When La2Si2O7 (lanthanum disilicate) (P1) is calculated with r2SCAN + SOC, the valence spin splitting is 5 meV, the valence spin splitting coefficient α is 0.06 eV Å and the conduction spin splitting is 5 meV.
When the point defect Sr_Zn in Sr2ZnP2 (Cmc21) (in the growth that favours it most) is calculated with r2SCAN+rVV10 with HSE06 band edges, the formation energy with Fermi level at valence band top (charge 0) is 1.31 eV.
We ran r2SCAN+D3 on Pt2B (P63/mmc) and found that its net magnetic moment is 0.00 μB/atom.
When MgFe6Ge6 (P6/mmm) is calculated with r²SCAN, the volume is 13.8 Å³/atom. In experiments on it, the volume is 13.76 Å³/atom (diffraction).